Computed values

## Mg₃O₂Se (space group No. 193)
r2SCAN+rVV10 results
total magnetic moment per atom: 0.00 μB per atom

## Ag₂TiSnO₆ (space group No. 3)
r2SCAN+rVV10 results
total magnetic moment per atom: 0.00 μB per atom

## Nb₃VO₄ (space group No. 223)
DFT-r2SCAN results
total magnetic moment per atom: 0.18 μB per atom

## delafossite cuprous ferrite (space group No. 166)
DFT-r2SCAN results
total magnetic moment per atom: 0.00 μB per atom
experiment: saturation moment per atom = 1.25 μB (delafossite, rhombohedral, powder, in a saturating field, 8 K, pulsed-field magnetization)

## C15 TaV2 (space group Fd-3m)
DFT-HSE06 results
total magnetic moment per atom: 0.15 μB per atom

## Ni₄Rh₂Cu₃ (space group No. 12)
DFT-r2SCAN results
total magnetic moment per atom: 0.52 μB per atom

## La₃FeAu(010) surface (space group No. 12), 3.8 Å thick film
DFT-PBEsol results
total magnetic moment per atom: 0.00 μB per atom

## Ti₄FeNi (space group No. 216)
DFT-r2SCAN results
total magnetic moment per atom: 0.03 μB per atom

## H₄CrNBr₃ (space group No. 173)
DFT-PBEsol results
total magnetic moment per atom: 0.44 μB per atom

## NaBiMn2Cl8 (space group P2/m)
r2SCAN+U+rVV10 results
total magnetic moment per atom: 0.00 μB per atom

## HfTiB4 (space group P6/mmm)
DFT-r2SCAN results
total magnetic moment per atom: 0.00 μB per atom

## Ba5AuP (space group P21/m)
r2SCAN+rVV10 results
total magnetic moment per atom: 0.00 μB per atom

## Mn₂PtZn (space group No. 216)
DFT-r2SCAN results
total magnetic moment per atom: 0.06 μB per atom

## Na₂AcIrO₆ (space group No. 14)
DFT-r2SCAN results
total magnetic moment per atom: 0.00 μB per atom

## Co₄GaSn₃ (space group No. 47)
AM05 results
total magnetic moment per atom: 0.33 μB per atom

## CrNi₉Si₂ (space group No. 123)
DFT-r2SCAN results
total magnetic moment per atom: 0.16 μB per atom

## Fe2PtCu8 (space group C2/m)
DFT (LDA) results
total magnetic moment per atom: 0.49 μB per atom

## SrW₄O₁₂ (space group No. 229)
r2SCAN+U results
total magnetic moment per atom: 0.03 μB per atom

## SrHfSb2 (space group R-3m)
r2SCAN+rVV10 results
total magnetic moment per atom: 0.00 μB per atom

## VZnBr₄ (space group No. 12)
HSE06+D3(BJ) results
remark: not the ground state
total magnetic moment per atom: 0.50 μB per atom

## CrAu₆Zn (space group No. 123)
DFT-r2SCAN results
total magnetic moment per atom: 0.00 μB per atom

## VAl₂F₄ (space group No. 139)
DFT (LDA) results
total magnetic moment per atom: 0.32 μB per atom

## Hf6Fe5Ir (space group Cmmm)
DFT-r2SCAN results
total magnetic moment per atom: 0.00 μB per atom

## BaMnOsO₆ (space group No. 149)
DFT-PBEsol results
total magnetic moment per atom: 0.33 μB per atom